SiAsS3 (No. 12)
functional: r2SCAN+rVV10
remark: has imaginary modes; without LO-TO splitting
maximum zone-center phonon frequency (no LO-TO splitting): 582 cm⁻¹

ordered Ge0.3Si0.7 (No. 44), in the Sn3Si7 lattice
functional: PET-MAD-S 1.6 (machine-learned potential)
remark: without LO-TO splitting
maximum zone-center phonon frequency (no LO-TO splitting): 439 cm⁻¹
experiment: Ge0.3Si0.7 (alloy, Fd-3m): highest zone-centre phonon 499 cm⁻¹ (film, Raman)

Y2Se2Te (P-3m1), on the lattice of Y2S2Te
functional: MACE-MPA-0 (machine-learned potential)
remark: without LO-TO splitting
maximum zone-center phonon frequency (no LO-TO splitting): 207 cm⁻¹

ZrTiGe2Te2 (P4mm)
functional: DFT-HSE06
remark: without LO-TO splitting
maximum zone-center phonon frequency (no LO-TO splitting): 284 cm⁻¹

Au8Zn2Ga (No. 12)
functional: MACE-MPA-0 (machine-learned potential)
remark: without LO-TO splitting
maximum zone-center phonon frequency (no LO-TO splitting): 160 cm⁻¹

Hf2SnPtSe8 (No. 156)
functional: rVV10
remark: without LO-TO splitting
maximum zone-center phonon frequency (no LO-TO splitting): 239 cm⁻¹

MgZnPb2Br8 (C2/m), -3% uniaxial strain along [010]
functional: r2SCAN+D3(BJ)
remark: without LO-TO splitting
maximum zone-center phonon frequency (no LO-TO splitting): 235 cm⁻¹

ScInS3 (P21/m), +0.75% uniaxial strain along [010]
functional: PET-OMat-S+D3(BJ) (machine-learned potential)
remark: without LO-TO splitting
maximum zone-center phonon frequency (no LO-TO splitting): 362 cm⁻¹

Ag4ZrSe4 (I-42m)
functional: r2SCAN+rVV10
remark: without LO-TO splitting
maximum zone-center phonon frequency (no LO-TO splitting): 269 cm⁻¹

CsYTe3O8 (No. 148)
functional: DFT-r2SCAN
remark: has imaginary modes; without LO-TO splitting
maximum zone-center phonon frequency (no LO-TO splitting): 834 cm⁻¹

ordered ZnSe0.2Te0.8 (No. 8)
functional: PET-MAD-S 1.6 (machine-learned potential)
remark: without LO-TO splitting
maximum zone-center phonon frequency (no LO-TO splitting): 205 cm⁻¹

BaNi2P2 (No. 139), at 1.5 GPa
functional: optPBE-vdW
remark: without LO-TO splitting
maximum zone-center phonon frequency (no LO-TO splitting): 320 cm⁻¹